Simulation summary

compound & symmetry & case & theory & calculated band gap [eV] & measured \\
\hline
Y$_2$BeO$_4$ & Pnma & - & r2SCAN & 4.73 & - \\
LuYB$_4$ & P6/mmm & - & r2SCAN & 0.00 & - \\
double perovskite LiSr$_2$ReO$_6$ & I4/m & - & HSE06 & 3.29 & - \\
α-GeSe & - & - & HSE06 & 1.13 & band gap 1.0 eV (single crystal, optical absorption) \\
chalcopyrite CdSiAs$_2$ & - & - & HSE06 & 1.43 & band gap 1.6 eV \\
EuCO$_3$ & R-3c & - & r²SCAN+rVV10 & 0.69 & - \\
CdB$_2$O$_4$ & Ama2 & start: r²SCAN & GW (G0W0@r²SCAN) & 6.19 & - \\
B$_2$O$_3$ & C2 & - & r2SCAN & 6.94 & B2O3 (α, hexagonal, P3121): band gap 9.0 eV \\
Tl$_2$ReNCl$_4$ & P4mm & - & an optimally tuned hybrid with spin-orbit coupling & 2.33 & - \\
cubic BaCl$_2$ & Fm-3m & ε_[001] = +1.5%, uniaxial & PBEsol & 5.44 & - \\
YRhTe & P6$_3$mc & - & HSE06 & 0.00 & - \\
Rb3NaMo2O8 & P-3m1 & - & HSE06 & 6.11 & optical gap 4.84 eV (UV-vis-NIR diffuse reflectance edge) \\